formula; symmetry; system; measured; method; remark; calculated band-gap energy [eV]
orthorhombic Cs2SeF2Br3Cl; Fmm2; -; -; HSE06 hybrid DFT; -; 2.80
CsAcSnS4; P21/m; -; -; HSE06 hybrid DFT; -; 3.33
cubic Sc6In2CN; Fm-3m; -; -; r2SCAN meta-GGA; -; 0.00
Ho3ONSe2; C2/m; -; -; HSE06 hybrid DFT; 4f levels left out; 2.99
BaCaAg2Sn2; Imm2; -2.25% biaxial strain in the (100) plane, other dimensions held; -; HSE06 hybrid DFT; -; 0.00
tetragonal K2LiPdF6; I4/mmm; -; -; HSE06 hybrid DFT; -; 2.69
monoclinic CuC10N3H9Cl2; C2; -; -; HSE06 hybrid DFT; -; 2.35
cubic Al5S8; F-43m; -; -; HSE06 hybrid DFT; -; 0.00
monoclinic LiVSeS2; Cm; -; -; PBEsol+DMFT; -; 0.70
tetragonal LaNiIrAs2; P4/nmm; -; -; r2SCAN meta-GGA; -; 0.00
orthorhombic Mg3As2O8; Cmce; -; -; WC; -; 2.83
monoclinic YVF7; P21/c; -; -; HSE06 hybrid DFT; -; 3.35
triclinic CuV2Te2O10; P-1; -; -; r²SCAN+U; -; 1.72
triclinic C11H12ClNO4; P-1; -; -; HSE06 hybrid DFT; -; 3.20
rhombohedral BiNiIn2O6; R3; -; -; HSE06 hybrid DFT; -; 0.00
tetragonal TiPtGe; P4/nmm; +2.25% equibiaxial strain in (001); -; SCAN; -; 0.00
PbHg2O2(SO4); P-1; -; -; r2SCAN meta-GGA; -; 2.84
monoclinic Na2SrTi3Se6; C2/m; -; -; revTPSS; -; 0.00
cubic AlIn3P4; P-43m; uniaxially strained by -2% along [111]; AlIn3P4 (alloy, P63mc): band gap 2.05 eV (nanostructure, 300 K, cathodoluminescence); WC; -; 1.04
triclinic Ag3BiO4; P1; -; -; HSE06 hybrid DFT; -; 0.00
orthorhombic Y2GaSi2; Immm; -; -; r²SCAN+D3(BJ)-ATM; -; 0.00
monoclinic Rb2UCl6; C2/m; -; -; HSE06 hybrid DFT; -; 3.22
tetragonal TlY(AsO4)2; I-4m2; -; -; HSE06 hybrid DFT; -; 3.31
cubic Ca3ZnO; Pm-3m; -; -; r2SCAN meta-GGA; -; 0.00